First-principles data

We ran r2SCAN, quasi-harmonic to first order, at constant pressure, with the electrons' part, if any on yttrium orthoaluminate perovskite (YAlO3) and found that its heat capacity at constant pressure at 300 K by r2SCAN is 91.5 J/(mol K). Experimentally, it has a heat capacity of 91.3 J/(mol K) (298 K, quoted from Aggarwal et al.).

We ran r2SCAN, quasi-harmonic to first order, at constant pressure, with the electrons' part, if any on ordered PbTe$_{0.5}$Se$_{0.5}$ (space group R$\bar{3}$m, rhombohedral) and found that its heat capacity at constant pressure at 300 K by r2SCAN is 52.6 J/(mol K).

We ran r2SCAN, quasi-harmonic to first order, at constant pressure, with the electrons' part, if any on Os$_2$Ta$_4$C (space group Fd$\bar{3}$m, cubic) and found that its heat capacity at constant pressure at 300 K by r2SCAN is 163.1 J/(mol K).

When Mn$_2$GeAs$_3$ (space group Imm2, orthorhombic) is calculated with r2SCAN, quasi-harmonic to first order, at constant pressure, with the electrons' part, if any, the heat capacity at constant pressure at 300 K by r2SCAN is 142.2 J/(mol K).

When Ga$_2$ZnLi$_4$ (space group Cmcm, orthorhombic) is calculated with r2SCAN, quasi-harmonic to first order, at constant pressure, with the electrons' part, if any, the heat capacity at constant pressure at 300 K by r2SCAN is 162.4 J/(mol K).

When FeLiKRbF$_6$ (space group F$\bar{4}$3m, cubic) is calculated with r2SCAN, quasi-harmonic to first order, at constant pressure, with the electrons' part, if any, the heat capacity at constant pressure at 300 K by r2SCAN is 234 J/(mol K).

We ran r2SCAN, quasi-harmonic to first order, at constant pressure, with the electrons' part, if any on SnSc$_4$S$_8$ (space group C2/m, monoclinic) and found that its heat capacity at constant pressure at 300 K by r2SCAN is 295 J/(mol K).

We ran r2SCAN, quasi-harmonic to first order, at constant pressure, with the electrons' part, if any on MoLaBO$_6$ (space group P2$_1$, monoclinic) and found that its heat capacity at constant pressure at 300 K by r2SCAN is 156.6 J/(mol K).

When alpha-Ti (space group P63/mmc) is calculated with r2SCAN, quasi-harmonic to first order, at constant pressure, with the electrons' part, if any, the heat capacity at constant pressure at 300 K by r2SCAN is 24.1 J/(mol K). Measurements on Ti (P63/mmc) find a heat capacity of 25 J/(mol K) (α (hcp), 298 K).

When BaTiSi3O9 (space group P-6c2) is calculated with r2SCAN, quasi-harmonic to first order, at constant pressure, with the electrons' part, if any, the heat capacity at constant pressure at 300 K by r2SCAN is 231 J/(mol K).

When Zn$_2$SrSb$_2$ (space group P$\bar{3}$m1, trigonal) is calculated with r2SCAN+rVV10, quasi-harmonic to first order, at constant pressure, with the electrons' part, if any, the heat capacity at constant pressure at 300 K by r2SCAN is 123.5 J/(mol K).

We ran r2SCAN, quasi-harmonic to first order, at constant pressure, with the electrons' part, if any on Cr$_3$GaMn$_2$Se$_8$ (space group R$\bar{3}$m, rhombohedral) and found that its heat capacity at constant pressure at 300 K by r2SCAN is 330 J/(mol K).

We ran r2SCAN, quasi-harmonic to first order, at constant pressure, with the electrons' part, if any on MAB phase manganese aluminum boride (Mn2AlB2) and found that its heat capacity at constant pressure at 300 K by r2SCAN is 95.5 J/(mol K).

When TiHfN (space group Cmmm, orthorhombic) is calculated with r2SCAN, quasi-harmonic to first order, at constant pressure, with the electrons' part, if any, the heat capacity at constant pressure at 300 K by r2SCAN is 62.7 J/(mol K).

When mullite-type Al$_4$Bi$_2$O$_9$ is calculated with r2SCAN, quasi-harmonic to first order, at constant pressure, with the electrons' part, if any, the heat capacity at constant pressure at 300 K by r2SCAN is 266 J/(mol K).

We ran r2SCAN, quasi-harmonic to first order, at constant pressure, with the electrons' part, if any on Li3Ag2F4 (space group P-3m1) and found that its heat capacity at constant pressure at 300 K by r2SCAN is 208.8 J/(mol K).